We ran r²SCAN on AuRh24Co23As24 [No. 6] (remark: the magnetic order is undecided) and found that its maximum local magnetic moment is 1.05 μB, its magnetic polarization J is 0.23 T, its modulus of the electron spin polarization P(EF) is 48 % and its energy of the lowest non-ferromagnetic order relative to the ferromagnetic state is 3 meV per magnetic atom. We ran r²SCAN and r²SCAN+rVV10 on orthorhombic silicon(IV) selenide and found that its static εr is 6. We ran rev-vdW-DF2 on magnesium metasilicate post-perovskite [No. 63] and found that its volume is 8 A^3/atom. Measurements on MgSiO3 (Pbca) find a volume of 10.39 Å³/atom (diffraction). We ran CAM-B3LYP on pyrite-type osmium(IV) sulfide (at the r²SCAN equilibrium geometry) and found that its calculated smallest direct gap is 3.68 eV. When ordered Na0.75Li0.25S [No. 187] is calculated with r²SCAN+rVV10, the volume is 20 A^3/atom. We ran r²SCAN with HSE06 band edges on F_O in brannerite-type zinc metavanadate (on the 4i (0.35, 0, 0.89) site) and found that its no-phonon line energy for hole trapping by the defect in charge state 0 is 2.37 eV, its relaxation energy for hole capture in charge state 0 is 0.45 eV, its average phonon energy for hole capture in charge state 0 is 95 meV, its Huang–Rhys factor (lower bound) for hole capture in the 0 charge state is 4.7, its classical barrier ΔEb for non-radiative hole capture in the 0 charge state is 2.07 eV and its emission maximum assuming radiative hole capture by a center of charge 0 is 1.92 eV. When CsNaMg2Bi2 [P4mm] is calculated with r²SCAN+SOC, the spin-splitting energy ΔE (VB) is 0.00 meV, the magnitude of the conduction-band spin splitting is 10 meV and the conduction-band spin-splitting coefficient α is 0.75 eV Å. When RhVP [No. 62] is calculated with r²SCAN (remark: The state that began with all its spins parallel has moments of quite other sizes, and lies 86 meV per spin above this order in r2SCAN, which is far less than in the model. So its spins don't follow the model, and none of these values can be relied on), the critical temperature for antiferromagnetic order is 606 K, the magnetic ordering temperature in the mean-field approximation is 852 K, the θCW is -708 K, the bandwidth of spin-wave excitations is 267 meV and the maximum spin-wave velocity is 80 km/s.